According to DFT (r2SCAN), P_As substitutional defect at the interface between Pd(001) and GaAs(001) (incorporated dose: 0.78x10^14 at/cm2) (remark: an idealized interface; this method failed its lab check on Si and Ge) has a segregation energy (from the interior of GaAs) of -0.05 eV and a shift of the electron barrier (doped less clean) of -0.01 eV. At the PET-OMat-S (machine-learned potential) level, Fe4Cr (No. 139) shows a volume of 11.4 Å³/atom. According to r²SCAN+U, CaMo3B4O12 (No. 5) has a mean on site force constant (Ca) of 94 N/m, a mean on site force constant (Mo) of 411 N/m, a mean on site force constant (B) of 606 N/m and a mean on site force constant (O) of 339 N/m. At the DFT (r2SCAN) level, LiVCoGa (F-43m) shows an energy above hull of 66 meV/atom, a cohesive energy of 3.69 eV/atom and a density of 6.70 g/cm³. At the hybrid DFT (HSE06) level, weberite-type TaY3O7 (No. 20) shows a volume of 13.3 Å³/atom. Measurements on it find a volume of 13.17 Å³/atom (diffraction). At the GAM level, LiIrSe2 (P-3m1) shows an elastic constant C13 of 28.63 GPa, an elastic constant C33 of 57.19 GPa, an elastic constant C44 of 20.78 GPa, a Poisson's ratio (Hill average) of 0.258, a longitudinal speed of sound in a polycrystal of 3.528 km/s and a transverse speed of sound in a polycrystal of 2.015 km/s. According to DFT (r2SCAN), NiCrTi2 (No. 225) has an interband ε2 (3 eV) of 22 and an interband ε2 (5 eV) of 10. At the DFT (r2SCAN) level, Rh5Gd8C12 (No. 12) shows a states at the Fermi level of 0.23 per eV per atom. At the MS1 level, UYO4 (No. 141) (remark: doubtful) shows a density of states within about 0.4 eV of the Fermi level of 0.626 states/eV per atom and a spin polarisation near the Fermi level of 90.10 %. At the DFT (r2SCAN) level, ZnCa4Se5 (No. 119) shows a hole mass (harmonic mean over directions) of 1.681 m_e. According to DFT (r2SCAN), OsPr3 (No. 62) has a bulk modulus of 49 GPa. According to r²SCAN+rVV10, C11H20N2O4 (No. 2) has an electron density of states mass of 1.6 m_e, an effective density of conduction states at 300 K of 5.1e+19 per cm³, a distance to the next conduction band of 0.20 eV, a hole mass of 6.7 m_e, a hole density of states mass of 5.4 m_e and an effective density of valence states at 300 K of 3.1e+20 per cm³.